Simulation summary

Fe₂TiSi (iron titanium silicide) (space group Fm3̄m) by r²SCAN (remark: doubtful) -> mean electron effective mass 1.25 m_e
BiO₄I (space group Pca2₁), S_O, site 4a at 0.15 0.7 0.23, in equilibrium with the phases into which the crystal would decompose by r²SCAN+rVV10 with HSE06 band edges (remark: further charges may be stable) -> formation energy with Fermi level at valence band top (charge +3) 4.09 eV, formation energy with Fermi level at valence band top (charge +2) 4.80 eV, formation energy with Fermi level at valence band top (charge +1) 7.35 eV, formation energy with Fermi level at valence band top (charge 0) 8.67 eV
Y4Al2O9 (space group P21/c), Al on Y's site, site 4e at 0.02 0.1 0.31 by HSE06 -> transition level above valence band (0/-2) 5.71 eV, transition level below conduction band (0/-2) 0.33 eV
Ag5Al3 (space group C2/m) by r²SCAN -> elastic constant (C11) 126 GPa, elastic constant (C12) 92.8 GPa, elastic constant (C13) 92.7 GPa, elastic constant (C22) 165 GPa, elastic constant (C23) 63.3 GPa, elastic constant (C33) 167 GPa
Cs₃LiTi₇O₁₆ (cesium lithium titanium oxide) (space group P1), Ti_Li, in the growth that favours it most by r²SCAN with HSE06 band edges (remark: further charges may be stable) -> formation energy with Fermi level at valence band top (charge +3) -12.03 eV, formation energy with Fermi level at valence band top (charge +2) -8.38 eV
TiTe₂ (titanium telluride) (space group Pa3̄) by r²SCAN+D3(BJ) -> formation energy -0.60 eV/atom; vs experiment: TiTe2 (P-3m1): formation enthalpy = -50.9 kcal/mol
ReRuRhGe (rhenium ruthenium rhodium germanide) (space group F4̄3m) by MACE-MPA-0 (machine-learned potential) -> elastic constant C11 112.5 GPa, elastic constant C12 300.2 GPa, elastic constant C44 0.27 GPa
cubic ZnTe, Cl_Te-Al_Zn associate by HSE06 (remark: Al_Zn–Cl_Te(-2) can rearrange into a lower defect; the host may rearrange around Al_Zn–Cl_Te(-2); Al_Zn–Cl_Te can rearrange into a lower defect; the host may rearrange around Cl_Te(-1)) -> binding energy (positive if they attract) (Al_Zn(+1) + Cl_Te(-1) + 2 e⁻ → Al_Zn–Cl_Te(-2)) 0.84 eV
SrCa₂Zn₂Ga₂ intermetallic (space group R3̄m), (112̄0) facet, 11.2 Å film by LDA -> density of states within about 0.2 eV of the Fermi level 0.521 states/eV per atom
GeSe₂(010) slab (space group Fdd2), Ge-terminated, with Se beneath, from the bulk band edges by HSE06 -> surface ionization energy 6.15 eV
TiPO₄F (space group C2/c), at 300 K by r²SCAN -> median free path (heat carriers) 21 nm, median speed (heat carriers) 3.7 km/s, median lifetime (heat carriers) 5.5 ps
Sr₄ZrN₄ (strontium zirconium nitride) (space group P1̄), at 300 K by r²SCAN -> lattice thermal conductivity (a) 2.9 W/(m K), lattice thermal conductivity (b) 3.0 W/(m K), lattice thermal conductivity (c) 2.9 W/(m K)
BaCuSF (space group P4/nmm), on the r2SCAN structure by PBE0 -> computed band gap 3.47 eV; vs experiment: optical gap = 3.2 eV (at about 300 K)
Ga4SSe3Te2 (space group R3m) by r²SCAN+D3(BJ) -> density 5.809 g/cm³, mean distance to the nearest neighbour 2.576 Å, lattice constant a 3.737 Å, lattice constant c 56.95 Å, mean distance from the Ga site to its first shell of neighbours 2.597 Å
PtCo3Al (space group Imm2) by PBEsol -> net magnetic moment 0.89 μB/atom
Fm-3m Co2MnGe(111) on F-43m BN(110) by r²SCAN+rVV10 (remark: this method failed a lab check: work of separation) -> work of separation 2.41 J/m²
TaNbO₅ (tantalum niobium oxide) (space group Pnma) by HSE06 -> electronic permittivity 3.74, refractive index 1.93, birefringence 0.036, reflectance below the gap 0.101, electronic polarisability 14.3 Å³ per formula unit
CuO₂F (space group C222₁), -3% biaxial strain in the (001) plane by r²SCAN+D3(BJ) -> strain normal to the (001) plane 2.893 %
P-3m1 TiSe2(0001) on I-42d AgGaSe2(101) by r²SCAN+rVV10 (remark: this method failed a lab check: work of separation) -> work of separation 0.279 J/m²
CS2 (space group Cmce), +3% biaxial strain in the (010) plane by HSE06+BSE -> binding energy of the lowest direct exciton 3.023 eV, energy of the lowest bright exciton 3.455 eV
NiAs-type NiBi (space group P63/mmc) by r²SCAN -> mean phonon frequency (Ni) 147 cm-1, mean phonon frequency (Bi) 88 cm-1
LiCl5 (space group Cm) by r²SCAN+rVV10 shifted to the HSE06 gap -> refractive index at long wavelengths 1.88, electronic permittivity 3.54, refractive index at 589 nm 1.96, birefringence at long wavelengths 0.727, birefringence at 589 nm 0.870, onset of direct absorption at 1 per μm 3.86 eV
Ba₃Ga₃Ge₂ (barium gallium germanide) (space group Cmcm) by r²SCAN -> electrons per atom (filled shells, Ge 4s) 1.4, band centre from the Fermi level (filled shells, Ge 4s) -8.49 eV, electrons per atom (filled shells, Ge 4p) 3.4, band centre from the Fermi level (filled shells, Ge 4p) -2.41 eV
Lu₂MoO₆ (lutetium molybdenum oxide) (space group C2/c) by r²SCAN -> field gradient Vzz (Mo) 9.21 ×10²¹ V/m², field gradient's asymmetry (Mo) 0.93, quadrupole coupling size (Mo) 4.90 MHz, highest NQR line (Mo) 1.31 MHz
CrIn₄ intermetallic (space group Im3̄m) by MACE-MPA-0 (machine-learned potential) (remark: without LO-TO splitting) -> highest zone-center phonon frequency 226 cm-1
ZrTa₂Nb₃ intermetallic (space group P4/mmm) by r²SCAN -> computed band gap 0.00 eV
Al₂SiO (space group I4̄2d), n-type carriers by HSE06 + SOC -> Seebeck coefficient at 900 K (doping 1e+18 per cm³) 19 μV/K, Seebeck coefficient at 900 K (doping 1e+19 per cm³) 14 μV/K, Seebeck coefficient at 900 K (doping 1e+20 per cm³) -31 μV/K
Bi₆MoO₁₂ (bismuth molybdenum oxide) (space group R3̄) by r²SCANh (remark: without LO-TO splitting) -> highest zone-center phonon frequency 798 cm-1
CaGe2O5 (space group P-1), (100) surface, ending in O over Ca by r²SCAN -> surface energy 1.07 J/m2
IrPd₃ intermetallic (space group Pm3̄m), on the lattice of IrRh3 by r²SCAN -> computed band gap 0.00 eV
Cr₆GaGe (chromium gallium germanide) (space group Pm3̄) by MACE-MPA-0 (machine-learned potential) -> bulk modulus 208 GPa
double perovskite TaAlCa₂O₆ by r²SCAN -> elastic constant (C46) 6.1 GPa